Simulation summary

Sr<sub>3</sub>CaCoO<sub>6</sub> in R-3c, No. 167 / r²SCAN+U / average on-site force constant of Sr 126 N/m / average on-site force constant of Ca 192 N/m / average on-site force constant of Co 428 N/m / average on-site force constant of O 147 N/m
TlMgGaO<sub>4</sub> in R3m, No. 160 / r2SCAN / nearest-neighbour bond length d(Ga–O) 1.91 Å / nearest-neighbour bond length d(Mg–O) 2.00 Å / nearest-neighbour bond length d(Tl–O) 2.25 Å
Ti<sub>8</sub>O<sub>15</sub> in C2/m, No. 12 / PBEsol / volume per atom 11.1 Å^3/atom [experimental value: Ti8O15 (P-1): volume = 10.52 Å³/atom (diffraction)]
aragonite-type strontium carbonate, H interstitial / r²SCAN with HSE06 band edges / (+/-) charge transition level above the VBM 3.55 eV / (+/-) charge transition level below the CBM 2.89 eV